First-principles data

At the DFT (r2SCAN) level, CsFeO2 (No. 122) shows a maximum atomic magnetic moment μ_max of 3.48 μ_B, a J_s of 0.00 T and an energy gain of the FM state over the most stable alternative spin configuration of -487.5 meV per magnetic atom. In the lab, CsFeO2 (Pbca) shows an ordered moment of 3.9 μB (for Fe, neutron powder diffraction). At the DFT (r2SCAN) level, Rh7Ge (No. 225) shows a volume per atom of 13.8 Å³/atom. At the DFT (r2SCAN) level, Ni2RhGa (No. 119) shows a heat of formation of -0.31 eV/atom. According to DFT (r2SCAN), Mg5Ag6Ge (No. 71) has a position of the reflectivity dip of 520 nm and a reflectivity at the dip of 69 %. According to revPBE+D3, C15 ZrCo2 (Fd-3m) has a Zr spin magnetic moment m_s of 0.00 μ_B and a Co spin magnetic moment m_s of 0.00 μ_B. At the DFT (PBEsol) level, CdZn3S4 (No. 38) (+1.6% biaxial strain in the (001) plane, other dimensions held) shows an E_strain of 4.966 meV per atom and a direction-averaged in-plane stress σ_ip (positive for tension) of 2.344 GPa. At the r2SCAN+U level, Cs2MnO4 (cesium manganate) (No. 62) shows a magnetization M of 0.14 μB per atom. At the r2SCAN+rVV10 level, amorphous Sb36Ge24Te26S14 (remark: a learned potential made the glass) shows a material density of 5.41 g/cm³. At the DFT (r2SCAN) level, Ba2Pt4Ga3Sb (No. 115) shows an Im ε_inter at ħω = 3 eV of 7.5 and an Im ε_inter at ħω = 5 eV of 6.5. At the rVV10 level, C12H12S4 (No. 14) (at 1 GPa) shows a volume per atom of 9.5 Å³/atom. In experiments on C12H12S4 (P21/c) at ambient pressure, the volume is 10.66 Å³/atom (296 K, diffraction). At the DFT (r2SCAN) level, Fe2AlO4 spinel(110) (No. 227) (top layer a half-occupied layer of FeO2, then FeAlO2) shows an isotropic surface stress f (tensile positive) of 3.7 N/m. According to r2SCAN+rVV10, an Au(001)/HfO2(111) (baddeleyite structure) stack (remark: this method failed a lab check: a work of adhesion's change between two substrates) has an interface separation energy of 0.74 J/m², an effective work of adhesion min(W_sep, 2γ_metal) of 0.74 J/m² and a wetting angle θ of 118 °. According to r2SCAN+rVV10, RbLiPbSe2 (No. 12) has a calculated smallest direct gap including spin–orbit coupling (SOC) of 1.64 eV. According to DFT (r2SCAN), PdAg5 (No. 71) has a resistivity–mean free path product along the worst axis of 11.2 ×10⁻¹⁶ Ω m². According to r2SCAN shifted to the HSE06 gap, Ba2NbF8 (No. 8) has a calculated absorption onset relative to the band gap of 1.46 eV, a photon energy at which the direct absorption coefficient reaches 10 μm⁻¹ of 3.80 eV, a 589 nm absorption coefficient due to k-conserving transitions of 0.00 per μm and an ideal solar cell efficiency η (thickness L = 0.5 μm, direct absorption) of 0.6 %. According to DFT (r2SCAN), LaGeS3 (No. 14) has an average electron effective mass of 1.40 mₑ. According to DFT (r2SCAN), Sr2MgHfS5 (No. 36) has a maximum thickness-shear electromechanical coupling coefficient k² of 2.6 %, a highest transverse thin-film piezoelectric coefficient e_31,f of 0.25 C m⁻² and a maximum piezoelectric energy-harvesting figure of merit (FOM) of 0.46 GPa. According to r2SCAN+rVV10 with HSE06 band edges, R-3c Ga2O3(01-12) on P2/c YTaO4(001) has a valence band lineup (Ga2O3 measured from YTaO4) of -0.599 eV and a conduction band lineup (Ga2O3 measured from YTaO4) of -1.60 eV. At the DFT (r2SCAN) level, Sr3Zn2 (No. 127) shows an Im ε_inter at ħω = 0.5 eV of 62, an Im ε_inter at ħω = 0.75 eV of 48, an Im ε_inter at ħω = 1 eV of 36, an Im ε_inter at ħω = 1.25 eV of 28, an Im ε_inter at ħω = 1.5 eV of 15 and an Im ε_inter at ħω = 2 eV of 7.2. At the DFT (r2SCAN) level, BiScOsO6 (No. 163) shows an electric field gradient V_zz at Bi of -6.68 ×10²¹ V/m², a η_Q(Bi) of 0.00, a Bi quadrupolar coupling constant C_Q (absolute value) of 68.1 MHz, a highest pure quadrupole resonance frequency of bismuth of 11.4 MHz, an electric field gradient V_zz at Sc of 1.52 ×10²¹ V/m² and a η_Q(Sc) of 0.00. According to DFT (r2SCAN), a self-trapped electron polaron in chalcopyrite cadmium silicon arsenide (No. 122) (remark: no self-trapped carrier was found) has a self-trapping energy of 0.00 eV. According to r2SCAN+rVV10, a film of tetragonal Bi2O2Te(112) on monoclinic Bi2O3(010) has a work of separation per unit area of 0.67 J/m² and a shortest interatomic distance across the interface of 2.21 Å. According to HSE06+D3, monazite lanthanum phosphate has a C33 of 199 GPa, a C44 of 50.3 GPa and a C66 of 49.5 GPa. At the r2SCAN+U level, Li3Mn(CO3)3 (No. 40) shows a volume per atom of 10.4 Å³/atom. According to r2SCAN+rVV10, C10H8Br4Cu2S8 (No. 14) has a color coordinate L* of 44, a CIELAB a* (+ red, − green) of -1, a b* value of -7 and a chroma in the CIE L*a*b* colour space of 7. At the r2SCAN+rVV10 shifted to the HSE06 gap level, Ag2MgSnSe4 (No. 82) shows a calculated absorption onset relative to the band gap of 0.13 eV, a photon energy at which the direct absorption coefficient reaches 10 μm⁻¹ of 2.34 eV, a 589 nm absorption coefficient due to k-conserving transitions of 6.9 per μm and an ideal solar cell efficiency η (thickness L = 0.5 μm, direct absorption) of 30.2 %. According to DFT (r2SCAN), Sc2GaSi (No. 38) has an Im ε_inter at ħω = 3 eV of 12 and an Im ε_inter at ħω = 5 eV of 11. According to PBEsol+DMFT, MgCdCo2Ni2In2 (No. 115) (at 8 GPa) has a maximum PM-phase persistent d-shell moment of 0.340 μ_B, a maximum equal-time d-shell moment of 1.374 μ_B and a quasiparticle mass renormalization of 1.582. According to DFT (LDA), CdCoC4N4Se4 (No. 82) has a calculated band gap E_g of 0.70 eV. At the DFT (PBEsol) level, Zr2SiGeO8 (I-4m2) shows a speed of sound (shear waves, polycrystal) of 4.280 km/s and a Debye temperature derived from elastic moduli of 634.5 K. According to DFT (PBEsol), ScCo3B2 (No. 191) (+3% uniaxial strain along [11-20], other dimensions held) has a lowest ω_opt(Γ) (< 0 if imaginary) of 147.5 cm^-1. At the DFT (r2SCAN) level, Ni5PdP2 (No. 71) shows an elastic stiffness C11 of 231 GPa, an elastic stiffness C12 of 133 GPa, an elastic stiffness C13 of 169 GPa, an elastic stiffness C22 of 361 GPa, an elastic stiffness C23 of 173 GPa and an elastic stiffness C33 of 231 GPa.